DFT results

Formula, Space group, System, Functional, Remark, Result, expt.
AlRhCl6, C2, -, r²SCAN+rVV10, -, electron effective mass me* at 4° to [101] 2.2 m_0; me* along b 5.5 m_0; electron effective mass me* at 6° to [10−1] 22 m_0, -
Ba3(AsO4)2, R-3m, -, "r²SCAN, at 300 K with vibrations", -, phonon-corrected volume V at room temperature from the r2SCAN meta-GGA 16.08 Å³/atom, volume 15.63 Å³/atom (diffraction)
CaAt2, P-3m1, -, MS1, -, electron band mass 0.22 m_0, -
BaCdSbI, R-3m, -, r²SCAN+rVV10, -, ΔE(VB1–VB2) 0.00 eV, -
WAlB, Cmcm, -, r2SCAN, -, W 5d contribution to N(EF) in states per eV per W atom 0.40; Al 3p contribution to N(EF) in states per eV per Al atom 0.080; B 2p contribution to N(EF) in states per eV per B atom 0.051, -
CoSb3(PO4)6, P1, -, r²SCAN+U, -, Co local moment 3.14 μB, -
TiWN2, P3m1, -, HISS, -, mean density of states in a window of roughly ±0.4 eV centred on EF 0.441 states/eV per atom, -
IrSi/InGaP2 (001) Schottky contact, -, -, r2SCAN, -, interfacial energy σ 1.22 J/m², -
C8H4N2O2, P21/c, -, r²SCAN+rVV10, -, C44 3.9 GPa; C55 13.7 GPa; C66 10.5 GPa; C15 6.4 GPa; C25 -1.3 GPa; C35 6.6 GPa, -
BN, Fmm2, -, HSE06+BSE, -, Eb (lowest direct exciton) 0.753 eV; excitation energy of the lowest-lying bright excitonic state 5.065 eV; n at 589 nm including e–h interaction 2.193, "BN (cubic, F-43m): refractive index 2.12; BN (hBN, P63/mmc): exciton binding energy 149 meV (single crystal, optical absorption and cathodoluminescence)"
BaCa2BiAs, P4mm, electrons, r²SCAN + spin-orbit coupling, -, "Seebeck coefficient (1e+18 cm⁻³ doping, 600 K) -493 μV/K; Seebeck coefficient (1e+19 cm⁻³ doping, 600 K) -306 μV/K; Seebeck coefficient (1e+20 cm⁻³ doping, 600 K) -162 μV/K; Seebeck coefficient (1e+21 cm⁻³ doping, 600 K) -82 μV/K", -
Ba2Bi2O2Te3, C2/m, on the lattice of Ba2Bi2O2Se3, HSE06, -, computed direct band gap 1.710 eV, -
RbBiBr4, C2/c, -, r²SCAN shifted to the HSE06 gap + spin-orbit coupling, -, refractive index n (λ → ∞) 2.03; high-frequency dielectric constant 4.12; real part of the complex refractive index at 589 nm 2.18; long-wavelength refractive-index anisotropy 0.048; refractive-index anisotropy at 589 nm 0.047; V-number 7.4, -
CuFeO(PO4), Pnma, at 300 K, r²SCAN+U, -, phonon thermal conductivity (κph) 4.8 W/m·K; lattice contribution to thermal conductivity in the isotopically pure limit 4.9 W/m·K; lattice contribution to the thermal conductivity with 100 nm grains 3.4 W/m·K; thermal diffusivity of the lattice 1.8 mm²/s; heat capacity at constant volume (Cv) 2.64 MJ/(m³ K); heat-capacity-weighted anharmonic linewidth (% of frequency) 1.9, -
AgInTeS, Cc, V_In defect, r²SCAN+rVV10 with HSE06 band edges, further charges may be stable, "no-phonon line energy for electron trapping by the defect in charge state 0 0.78 eV; E_rel (e⁻ capture at q = 0) 0.64 eV; mean phonon energy Eph for capture of an electron by the 0 charge state 15 meV; lower-bound Huang-Rhys factor for capture of an electron by the defect with charge 0 43.8; classical NMP barrier (e⁻ capture, initial charge state 0) 0.01 eV", -
Mn2NbV3O12, C2/m, -, r²SCAN+U shifted to the HSE06 gap, -, "computed optical absorption onset relative to Eg 0.24 eV; direct optical absorption onset E_onset at 10 μm⁻¹ 3.17 eV; linear absorption coefficient (direct transitions, 589 nm) 0.00 per μm; photovoltaic efficiency limit of a 0.5 μm film from direct optical transitions 13.3 %", -
CsHSe (110), P2_1/m, 10.8 Å slab, r²SCAN+SOC, -, E_vac − E_VBM 4.36 eV, -
RbSr2OsO5, Immm, -, r2SCAN, -, effective mass of holes in the b direction 9.0 m_0; a-axis hole effective mass 12 m_0; mh* along c 19 m_0, -
Ti3NbN4, Pm-3m, -, r2SCAN, -, rate of change of the top mode's frequency with pressure 3.9 cm-1/GPa; mode Grüneisen parameter γ of the highest optical phonon 2.04; minimum of −∂ln ωi/∂ln V over modes with ωi ≥ 50 cm-1 1.12; modulus of volume elasticity 303 GPa, -
trigonal Ag2F (01-11) on top of rhombohedral Sb (0001), -, -, r²SCAN+rVV10, -, ideal work of separation (W_sep) 0.79 J/m²; d_min (film–substrate) 2.72 Å; work function of Ag2F minus that of Sb 0.43 eV, -
LaAuIn5, P4/mmm, -, PBEsol, -, formation energy -0.39 eV atom⁻¹, -
Y4Mg3In, R-3m, -, r2SCAN, -, temperature coefficient of resistance (TCR) at room temperature 0.36 % per K; electrical resistivity at 77 K 8.4 uOhm cm; lowest 8 nm nanowire resistivity among the three axes at room temperature 69 uOhm cm; current-weighted MFP at room temperature 4.5 nm; τ_Drude (300 K) 13 fs; Wiedemann–Franz estimate of κe at room temperature 15 W/m·K, -
Hf4Pt3Au, Pm, -, r2SCAN, -, Hf 5d orbital occupancy per atom 3.0; normalized first moment of the occupied Hf 5d projected density of states about EF -2.91 eV; Pt 5d orbital occupancy per atom 8.8; normalized first moment of the occupied Pt 5d projected density of states about EF -4.23 eV; Au 5d orbital occupancy per atom 9.4; normalized first moment of the occupied Au 5d projected density of states about EF -5.88 eV, -
K2SnAs2S6, P-3, at T = 600 K, r²SCAN+rVV10, -, 50% quantile of the κL-weighted phonon frequency distribution for a 100 nm grain size 42 cm⁻¹; 90% quantile of the κL-weighted phonon frequency distribution for a 100 nm grain size 122 cm⁻¹, -